{"compound": "ZnIr2TiLa", "space_group": "#119", "method": "DFT-r2SCAN", "states at the Fermi level [per eV per atom]": 0.48}
{"compound": "Sc5Sb2As2", "space_group": "#64", "method": "DFT-r2SCAN", "states at the Fermi level per eV per atom of its element (Sc 3d)": 0.90, "states at the Fermi level per eV per atom of its element (Sb 5s)": 0.006, "states at the Fermi level per eV per atom of its element (Sb 5p)": 0.063, "states at the Fermi level per eV per atom of its element (As 4s)": 0.006, "states at the Fermi level per eV per atom of its element (As 4p)": 0.069}
{"compound": "AlZnCuSe3", "space_group": "#8", "method": "SevenNet-l3i5 (machine-learned potential)", "lowest optical phonon at the zone centre (negative if imaginary) [cm⁻¹]": 61.28}
{"compound": "K4UO10P2", "space_group": "#137", "method": "DFT-r2SCAN", "shear modulus [GPa]": 27, "Young's modulus [GPa]": 69}
{"compound": "Al4CuRhSc2", "space_group": "#38", "method": "DFT-r2SCAN", "colour CIELAB (L*)": 78, "colour CIELAB (a*)": 0.00, "colour CIELAB (b*)": 7, "colour CIELAB (C*)": 7}
{"compound": "CdNa2Ge2S6", "space_group": "#9", "method": "DFT-HSE06", "electronic permittivity": 4.23, "refractive index": 2.06, "birefringence": 0.113, "reflectance below the gap": 0.120, "electronic polarisability [Å³ per formula unit]": 33.2}
{"compound": "Pd2RhLa3", "space_group": "#65", "method": "DFT-r2SCAN", "volume [Å³ per atom]": 24.1}
{"compound": "SnAg2SbTe4", "space_group": "#10", "method": "r2SCAN+rVV10", "formation energy [eV per atom]": -0.16}
{"compound": "Al3CuLa2", "space_group": "#69", "method": "DFT-r2SCAN", "electrons per atom (filled shells, Al 3p)": 2.3, "band centre from the Fermi level (filled shells, Al 3p) [eV]": -1.87}
{"compound": "MnBeNaSe3", "space_group": "#63", "method": "DFT-HSE06", "calculated band gap [eV]": 0.00}
{"compound": "AlInB2N4", "space_group": "#6", "system": "-2.25% strain along [001], no Poisson relaxation", "method": "DFT-r2SCAN", "mean distance to the nearest neighbour [Å]": 1.682, "shortest distance from Al to its first shell of neighbours [Å]": 1.884, "longest distance from Al to its first shell of neighbours [Å]": 1.946}
{"compound": "MnAgKBr4", "space_group": "#11", "method": "r2SCAN+U+rVV10", "distance to the next valence band of its spin [eV]": 0.20}
{"compound": "Bi4Pd2Ni", "space_group": "#12", "method": "DFT-r2SCAN", "elastic constant (C44) [GPa]": 37.4, "elastic constant (C55) [GPa]": 26.5, "elastic constant (C66) [GPa]": 24.9, "elastic constant (C15) [GPa]": -15.8, "elastic constant (C25) [GPa]": 8.1, "elastic constant (C35) [GPa]": 12.6}
{"compound": "YS2", "space_group": "#12", "method": "DFT-r2SCAN", "formation energy [eV per atom]": -2.00}
{"compound": "Bi2Ge3S6", "space_group": "#160", "method": "r2SCAN+rVV10", "remark": "may be too low, without LO-TO splitting", "highest phonon frequency [cm-1]": 305}
{"compound": "a-Ga0.8Si0.2O1.16N0.29 on a GaN substrate", "method": "dielectric-dependent PBE0", "remark": "a learned potential made the glass", "calculated insulator gap [eV]": 4.351}
{"compound": "TcBaO3", "space_group": "#221", "method": "DFT-HSE06", "calculated band gap [eV]": 2.79}
{"compound": "wurtzite ZnO", "space_group": "#186", "system": "Cl_O–S_O", "method": "DFT-r2SCAN", "lowest energy found relative to the nearest pair (charge +1, 4.56 Å apart) [eV]": -0.07}
{"compound": "In2Mg2Se5", "space_group": "#164", "method": "r2SCAN+rVV10", "layer strain when freed [%]": 0.0, "layer spacing in the crystal [Å]": 16.43, "shortest contact between layers [Å]": 3.92}
{"compound": "CrZr6Sb2", "space_group": "#189", "method": "DFT-HSE06", "density of states within about 0.2 eV of the Fermi level [states/eV per atom]": 0.461}
{"compound": "monoclinic HfO2", "space_group": "P21/c", "system": "Si on Hf's site next to Si on Hf's site", "method": "PBE0", "transition level above valence band (+1/0) [eV]": 1.31, "transition level above valence band (0/-2) [eV]": 5.19}
{"compound": "PtCuLa4Ba2O10", "space_group": "#65", "method": "r2SCAN+U", "remark": "the magnetic order is undecided", "largest atomic moment [μB]": 0.63, "magnetisation [T]": 0.04, "lead of parallel spins over the best other order [meV per magnetic atom]": 0.0}
{"compound": "CaScAu4Al2", "space_group": "R-3m", "system": "neutral Au vacancy (10-fold site), 32-atom cell", "method": "DFT-HSE06", "density of states within about 0.4 eV of the Fermi level [states/eV per atom]": 0.338}
{"compound": "BaAg2MnV2O8", "space_group": "P-3", "method": "r2SCAN+U", "volume [Å³ per atom]": 13.9, "observed": "volume 13.95 Å³/atom (diffraction)"}
{"compound": "Sc4P3Se", "space_group": "#221", "method": "DFT-HSE06", "lowest optical phonon at the zone centre (negative if imaginary) [cm⁻¹]": 121.9}
{"compound": "monoclinic NaSbS2", "space_group": "C2/c", "method": "DFT-HSE06", "calculated least direct gap [eV]": 1.59, "observed": "NaSbS2 (alloy, Fm-3m): smallest direct gap 2.0 eV (film, optical absorption)"}
{"compound": "Cd4SnSe5", "space_group": "#82", "method": "DFT-r2SCAN", "lowest optical phonon at the zone centre (negative if imaginary) [cm⁻¹]": 36.99}
{"compound": "Pd2AgZn2", "space_group": "P4/mbm", "method": "DFT-r2SCAN", "states at the Fermi level per eV per atom of its element (Pd 4d)": 0.14, "states at the Fermi level per eV per atom of its element (Ag 4d)": 0.040, "states at the Fermi level per eV per atom of its element (Zn 3d)": 0.006}
{"compound": "ScGeTe3", "space_group": "#11", "method": "r2SCAN+rVV10", "mean spacing of the layers [Å]": 10.24}
{"compound": "Hf4C2SeS", "space_group": "P-6m2", "method": "DFT-r2SCAN", "formation energy [eV per atom]": -1.40}
{"compound": "Pd5La2Ge2", "space_group": "#123", "system": "V_Pd (q = 0) (14-fold site), 36-atom supercell, referenced to the pure elements", "method": "DFT-r2SCAN", "formation energy [eV]": 1.74}
{"compound": "NbVFe4", "space_group": "F-43m", "method": "DFT-r2SCAN", "magnetisation [T]": 0.81, "spin polarisation at Fermi level [%]": -18}